formula; space group; system; theory; remark; result; experimental value
IrNi4Zn5; #123; -; MACE-MPA-0 (machine-learned potential); -; "stiffness matrix element C44 101.2 GPa; ν (Hill average) 0.341"; -
RuP2(001) grown on WSe2(0001), coincidence cell 2; -; -; r2SCAN+rVV10; -; "work of separation W_sep 0.640 J/m2; shortest nearest-neighbor distance across the interface 2.59 Å; interfacial dipole 0.478 eV"; -
Ba4IrO6; R-3c; -; DFT-r2SCAN; -; enthalpy of formation -2.42 eV/atom; -
layered monoclinic GeS2; -; P_S, 4e position (0.07, 0.17, 0.6), grown under conditions most conducive to this defect; r2SCAN+rVV10 with HSE06 band edges; -; "energy of formation for net charge +2 with the electron chemical potential at the VBM 0.39 eV; energy of formation for net charge +1 with the electron chemical potential at the VBM -0.03 eV; energy of formation for net charge 0 with the electron chemical potential at the VBM 1.30 eV; energy of formation for net charge -1 with the electron chemical potential at the VBM 3.24 eV"; -
SrIn2NpF8; #47; -; DFT-r2SCAN; -; "hull distance 127 meV per atom; cohesive energy of the solid 4.79 eV/atom; crystallographic density Dx 5.53 g/cm^3; formation energy E_f calculated with spin–orbit coupling (SOC) -3.287 eV/atom"; -
CsYTe2; R3m; -; DFT-PBEsol; -; conduction-band effective mass 0.47 m₀; -
PbGe15O32(310) slab; #65; -; DFT-r2SCAN; may be polar; specific surface energy 1.29 J/m2; -
Sr2GaRuO6; #225; -; DFT-r2SCAN; "has imaginary modes; without LO-TO splitting"; highest phonon wavenumber at q = 0 (without LO–TO splitting) 819 cm-1; -
La9In2Ga; #123; -; DFT-r2SCAN; -; "d ln M/d ln V 10.4; hydrostatic bulk modulus 37.8 GPa"; -
pyrochlore La2Sn2O7; -; -; DFT-r2SCAN; -; total magnetic moment per atom 0.00 μB/atom; -
Ti3Au; P4/mmm; -1% biaxial strain in the (001) plane; DFT-HSE06; -; atomic volume 16.9 Å³/atom; unstrained Ti3Au (Pm-3m): volume = 17.83 Å³/atom (diffraction)
Fr2ReF7; #15; -; DFT-r2SCAN; -; "hull distance 0.0 meV per atom; crystallographic density Dx 6.51 g/cm^3; formation energy E_f calculated with spin–orbit coupling (SOC) -2.715 eV/atom"; -
Sc2GaAlN4; P4/mmm; -; DFT-PBEsol; -; lowest Γ-point phonon frequency excluding acoustic modes (imaginary reported as negative) 118.8 cm-1; -
Ca2TiSnSi2O10; P-1; P on Si's site; DFT-HSE06; further charges may be stable; "(0/+1) CTL above the VBM 4.05 eV; (0/+1) CTL below the CBM 0.99 eV"; -
Pb2HgO2Cl2; #12; -; DFT-HSE06; -; calculated smallest direct gap 3.528 eV; -
hexagonal TiB2; -; absolute temperature 300 K; DFT-r2SCAN; -; "median mean free path of heat-carrying phonons 480 nm; median speed of heat-carrying phonons 7.0 km s⁻¹; median relaxation time of heat-carrying phonons 68 ps"; -
1L-MoO3/1L-TeO2; -; -; r2SCAN+rVV10; unreliable, as it has next to no gap; "interlayer adhesion energy 11.5 meV Å⁻²; van der Waals gap 2.64 Å; interfacial dipole 1.02 eV"; -
CaBiO3; #146; n-type conduction; HSE06+SOC; -; "maximum PF/τ at room temperature 9.6 ×10¹⁰ W/(m K² s); maximum PF/τ at 600 K 14 ×10¹⁰ W/(m K² s); maximum PF/τ at 900 K 12 ×10¹⁰ W/(m K² s)"; -
MnS2; #11; -; r2SCAN+rVV10; -; "in-plane electron mass 0.76 m₀; electron density-of-states effective mass 1.7 m₀; 300 K effective density of conduction-band states NC 5.5e+19 per cm³; CB1–CB2 separation within the CBM spin channel 0.16 eV; hole effective mass 0.59 m₀; in-plane hole effective mass 0.41 m₀"; -
SrFeAsO; #129; -; DFT-r2SCAN; -; "largest site-resolved magnetic moment 2.44 Bohr magnetons; saturation magnetic polarisation Js 0.00 T; unsigned degree of spin polarisation at EF 0.00 %; ferromagnetic stabilization energy relative to the lowest competing magnetic order -79 meV per magnetic atom"; -
ScPtAg2; #123; -; SevenNet-0 (machine-learned potential); -; atomic volume 17.6 Å³/atom; -
cinnabar HgTe; -; v_Hg, Δμ at the growth limit of lowest defect ΔHf; r2SCAN+rVV10 with HSE06 band edges; -; energy of defect formation with the Fermi level at the gap centre 0.39 eV; -
Na2MgSiO4; #33; absolute temperature 300 K; DFT-r2SCAN; -; "cubic anharmonic force as a percentage of the harmonic force at classical thermal displacements 16; 100 × τ_4ph⁻¹/τ_total⁻¹ for heat-carrying modes 36; percentage of κ_lat carried by phonon coherences 47"; -
ZnVSiO5; P-1; at 300 K; r2SCAN+U; -; "cubic anharmonic force as a percentage of the harmonic force at classical thermal displacements 15; 100 × τ_4ph⁻¹/τ_total⁻¹ for heat-carrying modes 12; percentage of κ_lat carried by phonon coherences 14"; -
La4GaTe3; #13; -; r2SCAN, from the optical spectrum; -; intraband plasma frequency 2.51 eV; -
K3Tl3MnO8; R-3m; -; r2SCAN shifted to the HSE06 gap; -; "long-wavelength refractive index 2.13; clamped-ion dielectric permittivity ε(∞) 4.55; n(589 nm) 2.26; long-wavelength birefringence 0.256; 589 nm birefringence 0.322; threshold energy for direct absorption of 1 per micrometer 2.98 eV"; -
Cu3SbSe3; Pnma; on the r2SCAN structure; DD-r2SCANH with spin-orbit coupling; -; calculated Eg (direct) 1.32 eV; -
RbAm2Cl8; C2/m; -; r2SCAN+rVV10; -; "nearest-neighbour Am–Cl distance 2.76 Å; nearest-neighbour Rb–Cl distance 3.31 Å"; -
Pd2OF2; #141; -; DFT-r2SCAN; -; enthalpy of formation -0.97 eV/atom; -
Bi2MgMnO6; C2/c; -; derived from displacements and Berry phases for the dielectric response (r2SCAN+U); -; average frequency ω_avg of the polar lattice vibrations 95 cm-1; -
ZrCuAgZn; F-43m; -; DFT-r2SCAN; -; "11 component of the elastic stiffness tensor in Voigt notation 163 GPa; 12 component of the elastic stiffness tensor in Voigt notation 109 GPa; 44 component of the elastic stiffness tensor in Voigt notation 75.0 GPa"; -
cubic TaN(100) grown on LaAsTe(101); -; -; r2SCAN+rVV10; -; "shortest nearest-neighbor distance across the interface 2.64 Å; interfacial dipole -0.74 eV"; -